Calculated properties

Formula & Space group & System & Functional & Remark & Result & experiment \\
\hline
Rb3CuI2 & Immm, no. 71 & - & HSE03 & - & minimum optical phonon frequency ω_min at the Γ point (imaginary modes negative) 36.82 cm-1 & - \\
CdSb2 & I4122, no. 98 & - & HSE12s & - & minimum optical phonon frequency ω_min at the Γ point (imaginary modes negative) 39.87 cm-1 & - \\
Ag2GeS3 (110) & Cmc21, no. 36 & outermost layer GeS2, subsurface Ag & r2SCAN meta-GGA & - & γ_surf 0.32 J/m² & - \\
InAl5Sb6 & C222 & - & PET-OMat-S+D3(BJ) (machine-learned potential) & - & volume 30.0 Å³ per atom & - \\
Zr3Fe2Si3 & Cmcm & - & r2SCAN meta-GGA & - & elastic shear modulus 94.2 GPa; elastic modulus 233 GPa; Poisson's coefficient ν 0.24; theoretical density 6.10 g/cc; bulk modulus of elasticity 146 GPa; universal anisotropy index (5G_V/GR + KV/KR − 6) 0.51 & - \\
melilite-type Ba2ZnGe2OS6 & - & electron carriers & r2SCAN + spin-orbit coupling & - & Seebeck coefficient (1e+18 cm⁻³ doping, 600 K) -434 μV K⁻¹; Seebeck coefficient (1e+19 cm⁻³ doping, 600 K) -242 μV K⁻¹; Seebeck coefficient (1e+20 cm⁻³ doping, 600 K) -98 μV K⁻¹ & - \\
AgBS2 & P21 & - & r2SCAN meta-GGA & - & conduction-band effective mass 1.80 m₀ & - \\
Yb4Rh7Ge6 & Im-3m & - & r2SCAN meta-GGA & - & size of the spin moment per ytterbium atom with spin-orbit interaction included 0.30 μ_B; total spin moment M_spin with spin–orbit coupling (SOC) 0.64 μB per formula unit & - \\
NbPd2Al & P4/mmm, no. 123 & at 2 GPa & r2SCAN meta-GGA & without LO-TO splitting & maximum zone-center phonon frequency (no LO-TO splitting) 319 cm-1 & - \\
Sr2Zn2O2TeS & P3m1, no. 156 & - & r2SCAN meta-GGA & - & lattice vibrational free energy at 50 K 37 meV per atom; lattice vibrational free energy at 100 K 33 meV per atom; lattice vibrational free energy at 200 K 15 meV per atom; lattice vibrational free energy at 298 K -13 meV per atom; lattice vibrational free energy at 600 K -142 meV per atom; lattice vibrational free energy at 1000 K -371 meV per atom & - \\
Cr5Te8 & P-3m1, no. 164 & - & r2SCAN + spin-orbit coupling & - & magnetocrystalline anisotropy K 0.11 MJ/m³; magnetocrystalline energy 0.043 meV per magnetic atom; spin magnetization μ₀M 0.51 T & CrTe1.6 (alloy, C2/m): saturation moment per atom = 0.9231 μB (saturation magnetization) \\
amorphous Hf2Si2O5N2 & - & Sn on Si's site, mean over sites & r2SCAN meta-GGA & the same calculation in HSE06 failed its lab check in oxides; a learned potential made the glass & trap level Et − Ev (0/+1) 0.18 eV; trap level Et − Ev (-1/0) 2.48 eV; trap level Et − Ev (-2/-1) 1.58 eV; trap level Et − Ev (-2/0) 2.03 eV & - \\
WMo2Se2S4 & P3m1, no. 156 & sulfur vacancy, on the 1b lattice site, (x, y, z) = (1/3, 2/3, 0.42) & r2SCAN+rVV10 with HSE06 band edges & - & ZPL position for hole capture by a center of charge -1 0.90 eV; Franck–Condon relaxation energy on hole trapping by the -1 charge state 0.09 eV; ⟨ħω⟩ (h⁺ capture, initial q = -1) 28 meV; Huang–Rhys factor (lower bound) for hole capture in the -1 charge state 3.1; classical hole capture barrier (q = -1) 1.97 eV; emission maximum assuming radiative hole capture by a center of charge -1 0.82 eV & - \\
purple plague (AuAl2) & Fm-3m & - & r2SCAN meta-GGA & - & near-Fermi-level density of states (DOS, window half-width ≈ 0.4 eV) 0.288 states/eV per atom & - \\
Ir3Ga & Imm2, no. 44 & - & r2SCAN meta-GGA & - & DOS(EF) 0.78 per eV per atom & - \\
ZnInGaTe4 & I-4, no. 82 & - & r2SCAN shifted to the HSE06 gap + spin-orbit coupling & - & long-wavelength limit of the optical refractive index n∞ 2.94; ion-clamped dielectric constant 8.64; index of refraction n for 589 nm light 3.51; double refraction at long wavelengths 0.010; optical anisotropy Δn (589 nm) 0.035; lowest photon energy with direct absorption coefficient α_dir ≥ 1 μm⁻¹ 1.73 eV & - \\